First-principles data

chromium orthovanadate-III (CrVO4), element: Cr | harmonic phonons (r²SCAN, with PBEsol+U's Born charges) | band-edge frequency ratio f_upper/f_lower of the first phononic bandgap calculated with r2SCAN (1 if no gap exists): 1.2 | zero-point energy (ZPE) calculated with r2SCAN: 79.9 meV/atom | phonon entropy at 298 K calculated with r2SCAN: 92.4 J/(mol K) | harmonic heat capacity CV at 298 K (r2SCAN): 105.0 J/(mol K) | mean vibration frequency of chromium atoms with the r²SCAN meta-GGA: 296 1/cm | r²SCAN average force constant of chromium: 316 N/m
hexagonal BiAg2Sr2Sb (P-6m2) | r²SCAN+rVV10 | E_hull: 4 meV/atom | energy of cohesion: 3.38 eV/atom | DOS(EF): 0.006 per eV per atom | unrenormalised electronic heat capacity coefficient: 0.084 mJ/(mol K²) | volumetric mass density: 6.94 g/cm^3 | heat of formation with spin-orbit effects included: -0.777 eV/atom
triclinic copper arsenate (Cu3(AsO4)2) (P-1) | DFT-r2SCAN | 50 K vibrational entropy: 20 J/(mol K) | 100 K vibrational entropy: 69 J/(mol K) | 200 K vibrational entropy: 172 J/(mol K) | 298 K vibrational entropy: 257 J/(mol K) | 600 K vibrational entropy: 447 J/(mol K) | 1000 K vibrational entropy: 603 J/(mol K)
pyrochlore lanthanum hafnium oxide (La2Hf2O7) (Fd-3m), element: La | r²SCAN, harmonic | band-edge frequency ratio f_upper/f_lower of the first phononic bandgap calculated with r2SCAN (1 if no gap exists): 1.06 | zero-point energy (ZPE) calculated with r2SCAN: 57.3 meV/atom | phonon entropy at 298 K calculated with r2SCAN: 255 J/(mol K) | mean vibration frequency of lanthanum atoms with the r²SCAN meta-GGA: 129 1/cm | r²SCAN average force constant of lanthanum: 187 N/m | r2SCAN rms vibrational amplitude of La per Cartesian direction at 0 K: 0.0351 Å; vs observed: standard entropy = 246.9 J/(mol K) (298.15 K, adiabatic calorimetry)
orthorhombic InBiBa2Se5 (Cmc21) | r²SCAN+rVV10 | 50 K vibrational entropy: 70.2 J/(mol K) | 100 K vibrational entropy: 172.8 J/(mol K) | 200 K vibrational entropy: 310.5 J/(mol K) | 298 K vibrational entropy: 396.0 J/(mol K) | 600 K vibrational entropy: 550.8 J/(mol K) | 1000 K vibrational entropy: 665.1 J/(mol K)
In3P2As (Imm2) | DFT-r2SCAN | lowest optical phonon frequency at Γ (imaginary shown as negative): 60.23 1/cm | coefficient of linear expansion at 300 K averaged over the three principal axes: 4.952 ppm/K | Grüneisen parameter at 300 K: 0.671 | Cp(300 K): 138.24 J/(mol K) | entropy at 298.15 K: 203.34 J/(mol K)
monoclinic Y6CP2 (P21/c) | DFT-r2SCAN | E_hull: 38 meV/atom | energy of cohesion: 5.28 eV/atom | DOS(EF): 0.42 per eV per atom | unrenormalised electronic heat capacity coefficient: 8.91 mJ/(mol K²) | volumetric mass density: 4.66 g/cm^3
tetragonal InAu2AgSr (I-4m2) | DFT-r2SCAN | E_hull: 17 meV/atom | energy of cohesion: 3.32 eV/atom | DOS(EF): 0.31 per eV per atom | unrenormalised electronic heat capacity coefficient: 3.70 mJ/(mol K²) | volumetric mass density: 9.87 g/cm^3 | heat of formation with spin-orbit effects included: -0.546 eV/atom
tetragonal RuIr (I41/amd) | PBEsol+DMFT | Sommerfeld coefficient γ: 4.662 mJ/(mol K²)
tetragonal FeMnCr2N (P4/mmm) | DFT-r2SCAN | E_hull: 163 meV/atom | energy of cohesion: 4.11 eV/atom | DOS(EF): 0.48 per eV per atom | unrenormalised electronic heat capacity coefficient: 5.60 mJ/(mol K²) | volumetric mass density: 6.56 g/cm^3
tetragonal FeYB (P4/nmm), (100) surface, 3.5 Å film | PBEsol+DMFT | Sommerfeld coefficient γ: 7.458 mJ/(mol K²)
γ'-molybdenum monocarbide (MoC), at 8 GPa | PBEsol+DMFT | Sommerfeld coefficient γ: 1.484 mJ/(mol K²); vs observed: MoC (phase not stated) at ambient pressure: Sommerfeld coefficient = 4.4 mJ/(mol K²) (nearly stoichiometric, composition closest to 1:1)
amorphous Ge11Sb10Te79 | r²SCAN+rVV10 (remark: a learned potential made the glass) | S_vib at T = 300 K: 6.07 k_B per atom | ZPE: 17.6 meV/atom
trigonal SnCuSb (P3m1) | r²SCAN+rVV10 | E_hull: 115 meV/atom | energy of cohesion: 3.36 eV/atom | DOS(EF): 0.39 per eV per atom | unrenormalised electronic heat capacity coefficient: 2.76 mJ/(mol K²) | volumetric mass density: 7.44 g/cm^3 | heat of formation with spin-orbit effects included: 0.107 eV/atom
tetragonal CuPt4Co3 (P4/mmm) | DFT-r2SCAN | E_hull: 0.0 meV/atom | energy of cohesion: 5.25 eV/atom | DOS(EF): 0.65 per eV per atom | unrenormalised electronic heat capacity coefficient: 12.32 mJ/(mol K²) | volumetric mass density: 15.84 g/cm^3 | heat of formation with spin-orbit effects included: -0.142 eV/atom
rhombohedral UPa3Ce4N8 (R-3m) | DFT-r2SCAN | E_hull: 3 meV/atom | energy of cohesion: 6.67 eV/atom | DOS(EF): 0.63 per eV per atom | unrenormalised electronic heat capacity coefficient: 23.7 mJ/(mol K²) | volumetric mass density: 10.61 g/cm^3 | heat of formation with spin-orbit effects included: -1.768 eV/atom